Simulation summary

Ta3AgSi (C2) | r2SCAN (remark: the magnetic order is undecided) | largest atomic magnetic moment 0.19 μ_B | magnetisation μ$_{0M}$ 0.01 T | absolute value of the spin polarization at E$_{F}$ 0.00 % | ferromagnetic stabilization energy relative to the lowest competing magnetic order 0.0 meV per magnetic atom
triclinic Cu$_{29}$MgO$_{24}$(AsO$_{4}$)$_{4}$ (P$\bar{1}$) | r2SCAN (remark: the magnetic order is undecided) | largest atomic magnetic moment 0.68 μ_B | magnetisation μ$_{0M}$ 0.01 T | ferromagnetic stabilization energy relative to the lowest competing magnetic order -47 meV per magnetic atom
cubic Ni$_{13}$Zn$_{3}$ intermetallic (Im$\bar{3}$m) | r2SCAN | largest atomic magnetic moment 0.88 μ_B | magnetisation μ$_{0M}$ 0.49 T | absolute value of the spin polarization at E$_{F}$ 59 % | ferromagnetic stabilization energy relative to the lowest competing magnetic order 44 meV per magnetic atom
orthorhombic Sc$_{3}$C$_{2}$ (scandium carbide) (Fddd) | r2SCAN (remark: the magnetic order is undecided) | largest atomic magnetic moment 0.08 μ_B | magnetisation μ$_{0M}$ 0.15 T | absolute value of the spin polarization at E$_{F}$ 34 %
Fe32AsSe8S23 (Cm) | r2SCAN | largest atomic magnetic moment 3.00 μ_B | absolute value of the spin polarization at E$_{F}$ 0.00 % | ferromagnetic stabilization energy relative to the lowest competing magnetic order -322 meV per magnetic atom
Fe4Al3Ge (P4/mmm) | r2SCAN | largest atomic magnetic moment 2.17 μ_B | magnetisation μ$_{0M}$ 0.00 T | absolute value of the spin polarization at E$_{F}$ 0.00 % | ferromagnetic stabilization energy relative to the lowest competing magnetic order -26 meV per magnetic atom
monoclinic Sr$_{2}$LaSi (strontium lanthanum silicide) (C2/c) | r2SCAN (remark: the magnetic order is undecided) | largest atomic magnetic moment 0.09 μ_B | magnetisation μ$_{0M}$ 0.01 T | absolute value of the spin polarization at E$_{F}$ 4 %
Y4Co19Ir (P-6m2) | r2SCAN | largest atomic magnetic moment 1.90 μ_B | magnetisation μ$_{0M}$ 1.09 T | absolute value of the spin polarization at E$_{F}$ 67 % | ferromagnetic stabilization energy relative to the lowest competing magnetic order 68 meV per magnetic atom
TbMn6Ge6 (P6/mmm) | r2SCAN (remark: 4f moments left out) | largest atomic magnetic moment 2.46 μ_B | magnetisation μ$_{0M}$ 0.00 T | absolute value of the spin polarization at E$_{F}$ 0.00 % | ferromagnetic stabilization energy relative to the lowest competing magnetic order -18 meV per magnetic atom [observed: ordered moment = 8.43 μB (for Tb, 2 K, neutron diffraction)]
CuMgCrTe3 (P63mc) | r²SCAN+rVV10 (remark: the magnetic order is undecided) | largest atomic magnetic moment 3.27 μ_B | magnetisation μ$_{0M}$ 0.24 T | absolute value of the spin polarization at E$_{F}$ 67 % | ferromagnetic stabilization energy relative to the lowest competing magnetic order 4 meV per magnetic atom
Sc2Mo (Cmcm) | r2SCAN | largest atomic magnetic moment 0.87 μ_B | magnetisation μ$_{0M}$ 0.00 T | absolute value of the spin polarization at E$_{F}$ 0.00 % | ferromagnetic stabilization energy relative to the lowest competing magnetic order -16 meV per magnetic atom
tetragonal MnO (manganese oxide) (P4$_{2}$/mnm) | HSE06 | largest atomic magnetic moment 3.99 μ_B | magnetisation μ$_{0M}$ 0.00 T | ferromagnetic stabilization energy relative to the lowest competing magnetic order -156 meV per magnetic atom [observed: MnO (Fm-3m): ordered moment = 4.79 μB (for Mn)]
hexagonal MgNiFeSnSe$_{4}$ (P6$_{3}$mc) | HSE06+D3 | largest atomic magnetic moment 3.52 μ_B | magnetisation μ$_{0M}$ 0.15 T
orthorhombic TaVS$_{4}$ (tantalum vanadium sulfide) (Pmc2$_{1}$) | r²SCAN+rVV10 (remark: the magnetic order is undecided) | largest atomic magnetic moment 1.46 μ_B | magnetisation μ$_{0M}$ 0.00 T | absolute value of the spin polarization at E$_{F}$ 0.00 % | ferromagnetic stabilization energy relative to the lowest competing magnetic order -3 meV per magnetic atom
tetragonal La$_{2}$MnGa$_{10}$ intermetallic (I4/mmm) | PBEsol | largest atomic magnetic moment 2.39 μ_B | magnetisation μ$_{0M}$ 0.11 T | absolute value of the spin polarization at E$_{F}$ 42 % | ferromagnetic stabilization energy relative to the lowest competing magnetic order 15 meV per magnetic atom
rhombohedral Ni$_{5}$O$_{8}$ (nickel oxide) (R$\bar{3}$m) | r²SCAN+U | largest atomic magnetic moment 1.67 μ_B | magnetisation μ$_{0M}$ 0.00 T | ferromagnetic stabilization energy relative to the lowest competing magnetic order -106 meV per magnetic atom